* In4Rh4Ba3 (space group I-43m): DFT-r2SCAN volume 25.8 Å³ per atom
* α-cesium antimony chloride (space group P-3m1): r²SCAN+rVV10 (remark: without LO-TO splitting) highest zone-center phonon 300 cm⁻¹; vs expt.: Cs3Sb2Cl9 (orthorhombic beta phase, Pnma): highest zone-centre phonon 315 cm⁻¹ (single crystal, 300 K, Raman spectroscopy)
* GdCd4O(BO3)3 (space group Cm): DFT-r2SCAN volume 12.0 Å³ per atom; vs expt.: volume 12.04 Å³/atom (293 K, diffraction)
* silicon monoselenide (SiSe) (space group Fm-3m): r²SCAN+rVV10 volume 19.9 Å³ per atom
* Zn8Ag3Ca (space group P3m1): DFT-r2SCAN unscreened plasma energy of free electrons 4.34 eV, least unscreened plasma energy over polarisations 4.10 eV, lowest plasmon 11.22 eV, plasmonic quality −ε1/ε2 at 633 nm 0.58, sunlight absorbed by an opaque piece 28 %, daylight through a 10 nm film 18 %
* Hf2RbGe2Te2 (space group I4/mmm): a learned potential, on a structure that the potential relaxed and DFT didn't volume by a learned potential, on a structure that it relaxed and DFT didn't 24.38 Å³ per atom, formation energy by a learned potential, on a structure that it relaxed and DFT didn't -0.847 eV per atom, energy above rivals by a learned potential, on a structure that it relaxed and DFT didn't 48 meV per atom
* Ba0.5Sr0.5Zr0.75Sn0.25O3/LaInO3 heterostructure, coherently strained to (001)-oriented PrScO3: a dielectric-dependent hybrid + SOC (remark: this method failed a lab check: barrier for electrons) electron barrier from the first layer into the second -0.448 eV
* lead sulfide (PbS) (space group I4/mmm): r²SCAN+rVV10 and r²SCAN electron Frohlich coupling 1.36, electron polaron binding 37 meV, electron polaron mass 0.46 m_e, hole Frohlich coupling 1.17, hole polaron binding 29 meV, hole polaron mass 0.31 m_e